Computed values

According to r²SCAN+rVV10, N substituting for C in H3Sn2PCO3Cl2 in P-1 (1 in 4) has a cell length a of 4.730 Å, a b-axis lattice constant of 6.079 Å, a unit cell dimension c of 13.36 Å, an average distance from the impurity site to the 3 nearest atoms of 1.032 Å and a relative change in volume per atom of -0.538 %.
At the revPBE level, lithium nickel phosphate in Pnma shows a cell length a of 10.220 Å, a b-axis lattice constant of 5.997 Å and a unit cell dimension c of 4.769 Å. In experiments on it, a = 10.02 Å (olivine, orthorhombic Pnma, Pnma setting, on the paper's own axes).
According to HSEsol, wolframite indium orthotantalate has a cell length a of 4.807 Å, a b-axis lattice constant of 5.749 Å, a unit cell dimension c of 5.126 Å and a unit-cell angle β of 91.27 °. When it is measured, a = 4.826, b = 5.775, c = 5.155 Å (wolframite, powder XRD, on the paper's own axes).
At the r2SCAN level, GeSiC in Imm2 shows a cell length a of 3.393 Å, a b-axis lattice constant of 3.426 Å, a unit cell dimension c of 14.69 Å, a ρ_calc of 4.385 g cm⁻³ and an average nearest-neighbor distance of 2.048 Å.
At the r²SCAN+rVV10 level, the point defect Ga_Sn in PbSnS2 in R3m (1 of 7 replaced) shows a cell length a of 3.985 Å, a unit cell dimension c of 22.29 Å, an average distance from the impurity site to the 6 nearest atoms of 2.789 Å and a relative change in volume per atom of -2.322 %.
According to r2SCAN, PdAgO2 in P2/m has a cell length a of 6.204 Å, a b-axis lattice constant of 3.021 Å, a unit cell dimension c of 6.338 Å, a ρ_calc of 7.747 g cm⁻³, an average nearest-neighbor distance of 2.047 Å and an angle between the a and c axes of the conventional cell of 117.3 °.